PBEsol predicts that Ir6CrHf in P4/mmm, No. 123 has an electronic density of states near the Fermi level (within about 0.2 eV) of 0.672 states/eV per atom, a near-E_F spin polarization of 24.92 %, a largest local magnetic moment (spin contribution) of 0.864 μB, an orbital moment of the most magnetic element of 0.018 μB, a Voigt–Reuss–Hill shear modulus of 199.2 GPa and a Young's modulus (Voigt–Reuss–Hill average) of 496.2 GPa. r2SCAN+rVV10 predicts that ScY3Mg2 in P4/mmm, No. 123 has an electronic density of states near the Fermi level (within about 0.2 eV) of 1.356 states/eV per atom. r2SCAN gives RuTeF in P3m1, No. 156 an electronic density of states near the Fermi level (within about 0.2 eV) of 0.641 states/eV per atom, an average Fermi velocity of 1.936 10⁵ m/s, a near-E_F spin polarization of -100 % and a largest local magnetic moment (spin contribution) of 0.955 μB. vdW-DF3-opt2 gives ScPt2Cu in I4/mmm an electronic density of states near the Fermi level (within about 0.2 eV) of 0.342 states/eV per atom and an average Fermi velocity of 6.235 10⁵ m/s. mBEEF gives Pd4Sr2As3 in I-4m2, No. 119 (pressure: 4 GPa) an electronic density of states near the Fermi level (within about 0.2 eV) of 0.357 states/eV per atom. HSE06 predicts that CoRh2Ta in Ama2, No. 40 (lattice fixed to that of WRh2Co) has an electronic density of states near the Fermi level (within about 0.2 eV) of 0.486 states/eV per atom. vdW-DF3-opt1 gives RhTi3(001) in Cmcm, No. 63 (13.1 Å thick layer) an electronic density of states near the Fermi level (within about 0.2 eV) of 1.226 states/eV per atom. r2SCAN gives Co2B in I4/mcm, No. 140 (ε_biax = -0.8% in the (001) plane) an electronic density of states near the Fermi level (within about 0.2 eV) of 0.447 states/eV per atom, a near-E_F spin polarization of -44.70 %, a largest local magnetic moment (spin contribution) of 1.424 μB, an energy difference ΔE with respect to the unstrained lattice of 1.658 meV per atom and a mean in-plane stress σ_∥ (positive = tensile) of -4.105 GPa. Measurements on unstrained Co2B (tetragonal I4/mcm) find an ordered moment of 0.76 μB (for Co, magnetization).